{"formula": "GaCsH₄", "sg": "F4̄3m", "xc": "DFT (PBEsol)", "volume [Å³ per atom]": 19.0}
{"formula": "scheelite VScO₄", "xc": "DFT (r2SCAN)", "remark": "without LO-TO splitting", "highest zone-center phonon [cm⁻¹]": 839, "measured": "highest zone-centre phonon = 826.1 cm⁻¹ (powder, Raman)"}
{"formula": "AmRbFr₂Cl₆", "sg": "Fm3̄m", "xc": "r2SCAN+rVV10", "formation energy [eV per atom]": -2.34}
{"formula": "GaVO4", "sg": "C2/m", "xc": "DFT (r2SCAN)", "volume [Å³ per atom]": 11.3}
{"formula": "Sc₂FeCuO₅", "sg": "P6̄m2", "xc": "hybrid DFT (HSE06)", "magnetic moment [μB per atom]": 0.00}
{"formula": "Fe₄CoLa₂Sr₃O₁₅", "sg": "R3̄m", "xc": "r2SCAN+U", "magnetisation [T]": 0.77, "spin polarisation at Fermi level [%]": 100}
{"formula": "UNiGa5", "sg": "P4/mmm", "xc": "DFT (r2SCAN)", "magnetic moment [μB per atom]": 0.00}
{"formula": "Mn₂CuSrO₅", "sg": "P2/c", "xc": "r2SCAN+U", "volume [Å³ per atom]": 11.6}
{"formula": "InAgLi₂", "sg": "F4̄3m", "xc": "DFT (r2SCAN)", "interband ε2 (3 eV)": 1.2, "interband ε2 (5 eV)": 4.4}
{"formula": "VMn2Co5", "sg": "I4/mmm", "xc": "DFT (r2SCAN)", "shear modulus [GPa]": 106, "Young's modulus [GPa]": 262, "Poisson ratio": 0.24, "density [g/cm³]": 8.01, "hydrostatic bulk modulus [GPa]": 165, "universal anisotropy index": 0.45}
{"formula": "Ti₆Ge₅", "sg": "Ibam", "case": "for T = 600 K", "xc": "DFT (r2SCAN)", "remark": "metallic, and in good metals electrons carry most of the heat; by r2SCAN, their part is 4.2 W/(m K) at 300 K; the lattice part leaves out scattering by electrons, so may be too high", "lattice thermal conductivity (a) [W/(m K)]": 3.3, "lattice thermal conductivity (b) [W/(m K)]": 2.5, "lattice thermal conductivity (c) [W/(m K)]": 3.2}
{"formula": "RhIr₃", "sg": "P4/mmm", "xc": "DFT (PBEsol)", "phonon-limited resistivity at 300 K [μΩ cm]": 5.2}
{"formula": "Zn₅NiTi₂", "sg": "I4/mmm", "case": "neutral nickel antisite on the titanium site (NiTi), 32 atoms per supercell", "xc": "DFT (r2SCAN)", "mean outward shift of the defect site's first shell of neighbours [Å]": -0.043, "largest shift of a host atom [Å]": 0.100}
{"formula": "CdGeAsP (001)", "sg": "Cc", "case": "a half layer of AsP termination above CdGe", "xc": "DFT (r2SCAN)", "mean surface energy [J/m²]": 0.75, "mean tensile surface stress averaged over directions [N/m]": 1.2}
{"formula": "CoPt₁₂Re₃", "sg": "P4/mmm", "xc": "PBEsol+DMFT", "largest lasting moment of a d shell in the paramagnet [μB]": 1.794, "largest instantaneous moment of a d shell [μB]": 1.927}
{"formula": "RuBiO₄", "sg": "Cmcm", "xc": "DFT (r2SCAN)", "electrons per atom (filled shells, O 2p)": 4.9, "band centre from the valence band top (filled shells, O 2p) [eV]": -3.74}